## TiV₂CrN₄ (R3m)
PBEsol results
atomic volume: 8.6 Å³ per atom

## Sr2AuZn (P21/m), -1.5% biaxial strain in the (001) plane
PET-MAD-S 1.6 (machine-learned potential) results
atomic volume: 29.8 Å³ per atom

## Cu6Zn7Al4Se16 (I-43m)
r2SCAN results
atomic volume: 21.6 Å³ per atom

## YZn₄ (Cmcm)
r2SCAN results
atomic volume: 17.7 Å³ per atom

## Pb₄Zr₃O₁₀ (I4/mmm)
HISS results
atomic volume: 14.7 Å³ per atom

## PbZr2O2 (I4/mmm)
r2SCAN results
atomic volume: 16.3 Å³ per atom

## Bi2O2Se (I4/mmm)
BEEF-vdW results
atomic volume: 19.5 Å³ per atom
experimental value: volume = 18.49 Å³/atom (diffraction)

## Zr₆PdGa (Pm-3)
r2SCAN results
atomic volume: 20.5 Å³ per atom

## Sc₅Zr₃ (Cmmm)
r2SCAN results
atomic volume: 24.0 Å³ per atom

## C20H36N6NiS2 (P-1)
r²SCAN+rVV10 results
atomic volume: 8.4 Å³ per atom

## K₂Zr(AsO₄)₂ (P-3)
r2SCAN results
atomic volume: 17.3 Å³ per atom

## Er₅Ir₄Si₁₀ (P4/mbm)
r2SCAN results
atomic volume: 17.5 Å³ per atom

## ZrMnGe (P-62m)
PBEsol results
atomic volume: 16.0 Å³ per atom

## Ag₂CuIn₄ (C2/m), at 1 GPa
PBEsol results
atomic volume: 20.2 Å³ per atom

## Ba0.5Ca0.5Al4 (I4/mmm), random alloy
r2SCAN results
atomic volume: 22.3 Å³ per atom

## BePb3S4 (C2/m)
GAM results
atomic volume: 29.2 Å³ per atom

## V₃Mn₅ (Cmmm)
r2SCAN results
atomic volume: 13.8 Å³ per atom

## In₃LaY₂Ga₃ (Amm2)
BEEF-vdW results
atomic volume: 24.6 Å³ per atom

## CaAg₂Cd₉ (I4₁/amd)
r2SCAN results
atomic volume: 21.9 Å³ per atom

## Mn₂Fe₃Pt₃ (R-3m)
PBEsol results
remark: not the ground state
atomic volume: 13.5 Å³ per atom

## fluorite-type strontium chloride (Fm-3m), -1.5% biaxial strain in the (001) plane
PET-MAD-S 1.6+D3(BJ) (machine-learned potential) results
atomic volume: 27.4 Å³ per atom
experimental value: unstrained SrCl2 (Fm-3m): volume = 28.30 Å³/atom (diffraction)

## NiSnF₆ (R-3), at 5 GPa
HSE06 results
atomic volume: 12.0 Å³ per atom
experimental value: NiSnF6 (R-3) at ambient pressure: volume = 13.18 Å³/atom (diffraction)

## USi2 (P6/mmm)
PBEsol results
remark: doubtful: the cell's symmetry or starting geometry may have kept it from a lower structure
atomic volume: 15.9 Å³ per atom
experimental value: USi2 (I41/amd): volume = 18.14 Å³/atom (diffraction)

## BaO₄ (C2/c)
r²SCAN+D3(BJ)-ATM results
atomic volume: 13.9 Å³ per atom